Computed values

orthorhombic MgCdIn (space group Imm2, no. 44) | r²SCAN | density 6.14 g/cm³ | cohesive energy 1.79 eV/atom | states at Fermi level 0.34 per eV per atom
tetragonal barium molybdate | PBEsol | elastic constant C44 27.90 GPa | Poisson's ratio (Hill average) 0.325 | longitudinal speed of sound in a polycrystal 4.390 km/s | transverse speed of sound in a polycrystal 2.237 km/s | elastic Debye temperature 294.1 K; vs experiment: Debye temperature = 295 K (calorimetric, relaxation calorimetry at very low temperatures)
Ge, doped with 10^20.44 cm⁻³ Ga and 10^20 cm⁻³ Sn, grown at 900 °C | HSE (25% exact exchange in Si, 33% in Ge) defect energies with mass action (remark: in holes, at the solubility limit) | log10 of the doping limit per cm³ 20.72
trigonal NdEr2O3Br3 (space group P-3m1, no. 164) | r²SCAN (remark: 4f levels left out) | calculated band gap 3.80 eV
orthorhombic PtCu (space group Pmmn, no. 59) | WC | density of states within about 0.2 eV of the Fermi level 0.812 states/eV per atom | mean Fermi velocity 3.688 10⁵ m/s
tetragonal Gd2Pd5Ag (space group P4/mmm, no. 123) | r²SCAN | net magnetic moment 0.00 μB/atom
orthorhombic TaPtTe5 (space group Cmcm, no. 63) | r2SCAN+rVV10 | spin polarisation of the current, negative for the minority spin 0.0 % | root-mean-square Fermi velocity 7.28 10⁵ m/s | lowest plasma frequency of any direction 0.92 eV | resistivity times mean free path 39.8 10⁻¹⁶ Ω m² | resistivity times mean free path, along the best axis 23.1 10⁻¹⁶ Ω m² | resistivity times mean free path, along the worst axis 296.6 10⁻¹⁶ Ω m²
orthorhombic FeThTe3 (space group Cmcm, no. 63) | r²SCAN | density 7.82 g/cm³ | energy above competing phases 76 meV/atom | cohesive energy 4.34 eV/atom
tetragonal KLiTe (space group P4/nmm, no. 129), +2% strain along the [001] axis, no transverse cell relaxation | PBEsol | calculated band gap 2.39 eV
monoclinic thiophosphoryl fluoride (PSF3) (space group P2_1/c, no. 14) | r2SCAN+D3 | formation energy -2.11 eV/atom
cubic Ar2KVF6 (space group Fm-3m, no. 225), without spin polarization | r²SCAN | density 2.56 g/cm³ | cohesive energy 3.54 eV/atom
MgF2 (space group P-4m2) | PBE | volume 34.0 Å³/atom; vs experiment: MgF2 (P42/mnm): volume = 10.73 Å³/atom (diffraction)
cristobalite-like germanium diselenide (space group I-42d, no. 122) | LDA (remark: doubtful: it relaxed to a cell whose proportions differ from the given one's by over 8%) | hole mass (harmonic mean over directions) 0.304 m_e
ZrSnS4, ultrathin sheet | r²SCAN | lowest optical phonon at the zone centre (negative if imaginary) 43.62 cm⁻¹
hexagonal CdH2O2 | revTPSS | hole mass (harmonic mean over directions) 1.120 m_e
monoclinic Tl2RuF6 (space group C2/m, no. 12) | r²SCAN | largest atomic moment 1.15 μB | magnetisation 0.00 T | lead of parallel spins over the best other order -1 meV per magnetic atom